DFT results

Calculations on the orthorhombic InI<sub>2</sub> (001) surface in Pnna, No. 52 (5.5-Å-thick slab) with SG4 (remark: doubtful: it includes the strain energy of another functional's geometry) yield a surface formation energy of 0.00 J m-2.
Calculations on orthorhombic MgB<sub>7</sub> in Imma, No. 74 with HSE06 yield a computed VBM–CBM gap of 2.15 eV. Measurements on it find a band gap of 1.9 eV (single crystal, UV-vis spectroscopy).
With r2SCAN+rVV10, we obtain for the tin (100)–magnesium tungstate (−111) (wolframite structure) interface (remark: this method failed a lab check: a work of adhesion's change between two substrates) a work of separation W<sub>sep</sub> of 0.370 J m-2, an effective work of adhesion min(W<sub>sep</sub>, 2γ_metal) of 0.372 J m-2 and a contact angle (CA) of 112 degrees.
Calculations on monoclinic Tl<sub>2</sub>SnCl<sub>4</sub>F<sub>2</sub> in C2/m, No. 12 with HSE06 yield a computed direct gap E<sub>g</sub>^dir of 4.53 eV, a computed band gap in the presence of spin-orbit coupling of 3.98 eV and a computed spin-orbit-corrected direct band-gap energy of 4.48 eV.
Calculations on free holes in dolomite CaMg(CO<sub>3</sub>)<sub>2</sub> with HSE06 + spin-orbit coupling (remark: The holes are so heavy that they may hop rather than move in bands, which the calculation assumes) yield a Seebeck coefficient α for a doping density of 1e+18/cm³ at 600 K of 881 μV K⁻¹, a Seebeck coefficient α for a doping density of 1e+19/cm³ at 600 K of 683 μV K⁻¹, a Seebeck coefficient α for a doping density of 1e+20/cm³ at 600 K of 484 μV K⁻¹ and a Seebeck coefficient α for a doping density of 1e+21/cm³ at 600 K of 284 μV K⁻¹.
Calculations on the monoclinic Mg<sub>2</sub>Si<sub>3</sub>O<sub>8</sub> (110) surface in C2/m, No. 12 (9.4-Å-thick slab) with r2SCAN-L (remark: doubtful: it includes the strain energy of another functional's geometry) yield a surface formation energy of 1.30 J m-2.
Calculations on triclinic Cu<sub>2</sub>B<sub>2</sub>S<sub>3</sub>Se in P1, No. 1 (C2 configuration, 50% heteroatomic pairs) with HSE06 yield a lattice constant a of 5.051 Å, a b lattice parameter of 5.158 Å, a length of lattice vector c of 5.762 Å, a density of 4.546 g/cm3 and a mean distance to the closest neighbouring atom of 2.039 Å.
With r2SCAN, we obtain for hexagonal Ti<sub>3</sub>Ir<sub>2</sub>In<sub>3</sub> in P-62m, No. 189 a lattice constant a of 7.337 Å and a length of lattice vector c of 3.030 Å.
With r2SCAN, we obtain for monoclinic Sr<sub>2</sub>NiSi<sub>2</sub> in C2/m, No. 12 an average Bader charge of Sr of 1.29 e, an average Bader charge of Ni of -0.84 e and an average Bader charge of Si of -0.87 e.
Calculations on Na2Tm2B2TeO10 in P21/c with r2SCAN yield a C46 of 3.2 GPa.
With MACE-MPA-0 (machine-learned potential), we obtain for hexagonal AlB<sub>2</sub> in P6/mmm, No. 191 (-0.5% strain applied along the [0001] axis) a lowest q = 0 optical phonon frequency ν<sub>opt</sub> (minus sign if imaginary) of 246.1 1/cm.
With r2SCAN, we obtain for Sr2Au3GaAl4 in P-4m2 a C11 of 129 GPa, a C12 of 37.4 GPa, a C13 of 64.2 GPa, a C33 of 119 GPa, a C44 of 28.5 GPa and a C66 of 25.8 GPa.